Task: estimate the r2SCAN and HSE06 result for CuF6Pt (P-1).
Answer: total (electronic + ionic) dielectric constant 5.0

Q: What does r2SCAN+rVV10 give for copper hydroxyfluoride(100) (P2_1/c) (top layer H, then F)?
A: The outward shift δz of outer H atoms with respect to mid-slab is 0.00 Å.

Q: What does r2SCAN with HSE06 band edges give for a vacant S site in S3TaTl (Pnma) (Wyckoff position 4c at (0.25, 0.25, 0.79), growth conditions giving the defect its lowest formation energy) (remark: further charges may be stable)?
A: The defect formation energy ΔHD,q (q = +2, EF = EV) is -1.13 eV, the defect formation energy ΔHD,q (q = +1, EF = EV) is -0.05 eV and the defect formation energy ΔHD,q (q = 0, EF = EV) is 1.04 eV.

Q: What does r2SCAN+rVV10 with HSE06 band edges give for a BiOF(001) (P4/nmm)/Ca2Ta2O7(100) (Fd-3m) stack?
A: The valence-band edge of BiOF above that of Ca2Ta2O7 is -1.45 eV.

Task: estimate the r2SCAN meta-GGA result for Pd9Sb2Sc (P4/mmm).
Answer: bare plasma frequency ωpl 2.80 eV, root-mean-square Fermi velocity 3.59 ×10⁵ m/s, ρ·λ 24.8 ×10⁻¹⁶ Ω m², ωp,min 1.92 eV, maximum plasma frequency 3.15 eV and figure of merit ρλ along the optimal transport axis 19.7 ×10⁻¹⁶ Ω m²

Q: What does r2SCAN meta-GGA give for Nb5Sn (Cmmm)?
A: The average volume per atom is 18.5 Å3/atom.

Q: What does r2SCAN meta-GGA give for NO2SiY (Cmcm)?
A: The effective mass of electrons is 0.53 m_0.

Task: estimate the r2SCAN meta-GGA result for BaCu7K3S6 (C2/m) (T/K = 300).
Answer: frequency at 50% cumulative lattice thermal conductivity 32 cm-1 and frequency at 90% cumulative lattice thermal conductivity 80 cm-1

Task: estimate the r2SCAN meta-GGA result for AsGaNa (C2/m) (1.5 GPa).
Answer: lowest zone-center optical phonon frequency (negative if imaginary) 84.75 cm-1

Q: What does r2SCAN meta-GGA give for CaNi5Sb3 (Cmcm)?
A: The bare plasma frequency ωpl is 2.77 eV, the root-mean-square Fermi velocity is 3.13 ×10⁵ m/s, the ρ·λ is 21.4 ×10⁻¹⁶ Ω m², the ωp,min is 2.37 eV, the maximum plasma frequency is 3.11 eV and the figure of merit ρλ along the optimal transport axis is 17.7 ×10⁻¹⁶ Ω m².

Task: estimate the r2SCAN meta-GGA result for Ba2Pt4In3Sb (P-4m2).
Answer: unscreened plasma energy of the conduction electrons 3.80 eV, smallest principal Drude plasma energy ħω_p 2.09 eV, lowest plasmon energy 10.65 eV, localised surface plasmon Q factor (−ε1/ε2) for 633 nm light 0.67, solar absorptivity of the opaque material 38 % and luminous transmittance T_lum for a 10 nm thin film 36 %

Task: estimate the r2SCAN+U result for FeO14P4V (P1).
Answer: K/G 1.59, vl 6.39 km/s, sound velocity vT (shear mode) 3.73 km/s, average sound speed v_avg 4.14 km/s, characteristic Debye temperature Θ 527 K and κ_min 1.4 W/(m·K)

Task: estimate the r2SCAN meta-GGA result for PtSrZn(112) (Cmcm).
Answer: WF 2.81 eV

Q: What does r2SCAN+rVV10 give for Li2PbSe4Th (P2/m)?
A: The formation energy relative to the convex hull is 39 meV/atom, the cohesive energy Ec is 4.36 eV/atom, the density ρ is 6.37 g cm⁻³ and the heat of formation with spin-orbit effects included is -1.396 eV/atom.

Q: What does r2SCAN meta-GGA give for brownmillerite-type In2O5Sr2?
A: The density ρ is 5.73 g cm⁻³, the E_compound − E_competing phases is 46 meV/atom and the cohesive energy Ec is 4.85 eV/atom.

Task: estimate the HSE06 + spin-orbit coupling result for n-type carriers in tungsten trioxide (P2_1/c).
Answer: Seebeck coefficient (1e+18 cm⁻³ doping, 900 K) -688 μV K⁻¹, Seebeck coefficient (1e+19 cm⁻³ doping, 900 K) -490 μV K⁻¹, Seebeck coefficient (1e+20 cm⁻³ doping, 900 K) -292 μV K⁻¹ and Seebeck coefficient (1e+21 cm⁻³ doping, 900 K) -117 μV K⁻¹

Q: What does r2SCAN meta-GGA give for Mg3PtSn (C2/m)?
A: The density of states at the Fermi level with spin-orbit coupling is 0.32 per eV per atom.

Q: What does r2SCAN meta-GGA give for Fe3Hf2Ta (P4/mmm)?
A: The density of states at the Fermi energy is 0.48 per eV per atom.

Task: estimate the r2SCAN with HSE06 band edges result for a N-for-O substitution in titanite-type AlCaFO4Si (Wyckoff position 8f (0.1, 0.21, 0.61)).
Answer: full width at half maximum of the emission band at 300 K for electron capture at charge 0 0.84 eV

Q: What does r2SCAN+rVV10 give for hafnium germanate (I4_1/amd)?
A: The bulk modulus B0 is 227 GPa.
When HfGeO4 (I41/a) is measured, the bulk modulus is 242 GPa (high-pressure angle-dispersive powder X-ray diffraction).

Task: estimate the r2SCAN meta-GGA result for Na2Mn2S3 (C2/c) (remark: without LO-TO splitting).
Answer: highest optical phonon frequency at Γ 347 cm-1

Task: estimate the r2SCAN meta-GGA result for BaCu2Te2 (Pnma).
Answer: average volume per atom 25.9 Å3/atom

Q: What does r2SCAN meta-GGA give for AgBa3Pd2 (R-3c)?
A: The bulk modulus B0 is 35 GPa.

Task: estimate the r2SCAN + spin-orbit coupling result for Fe2Pd9Zn (P4/mmm).
Answer: MAE/V -0.44 MJ/m³, MAE -0.24 meV per magnetic atom and spin-only magnetisation 0.62 T

Task: estimate the r2SCAN meta-GGA result for Cu3ScZr2 (P4/mmm).
Answer: magnitude of CQ(Zr) 4.97 MHz and maximum zirconium nuclear quadrupole resonance (NQR) frequency 1.49 MHz

Task: estimate the r2SCAN+U+rVV10 result for Br2Cl2W (C2/m).
Answer: splitting between the top valence band and the next same-spin band 0.11 eV

Task: estimate the r2SCAN+rVV10 result for InSeSn (P-3m1).
Answer: worst-axis ρ0λ 285 ×10⁻¹⁶ Ω m²

Q: What does r2SCAN+rVV10 give for RbSrZnCl5 (C2/c)?
A: The conduction-band effective mass along b is 0.45 m_0, the electron effective mass at 11° from the normal to the bc plane is 0.46 m_0 and the effective electron mass at 11° to the c direction is 0.53 m_0.

Task: estimate the r2SCAN + spin-orbit coupling result for AsNSr4Te (Cmcm) (remark: The undoped crystal's own electrons and holes change the coefficient by 10 μV/K or more up to 10¹⁹ per cm³ at 900 K, and the second set's often at heavier doping and lower temperature too. Those values hang on the gap, and on giving electrons and holes the same relaxation time. r2SCAN usually makes a gap too narrow. HSE06 gives these bands a gap of 1.13 eV).
Answer: intrinsic thermopower at 600 K with a scattering rate proportional to the density of states -508 μV K⁻¹ and intrinsic thermopower at 900 K with a scattering rate proportional to the density of states -363 μV K⁻¹

Task: estimate the r2SCAN meta-GGA result for Li3Mn2Se6Ti (C2/m).
Answer: calculated Eg 0.00 eV

Q: What does HSE06 hybrid DFT give for InYb (Pm-3m) (remark: doubtful)?
A: The electronic DOS in a window of about ±0.2 eV centered on the Fermi energy is 0.429 states/eV per atom.

Q: What does r2SCAN meta-GGA give for SrAg2Si2 (I4/mmm)?
A: The ⟨ε2^inter⟩ (800–2500 nm) is 13.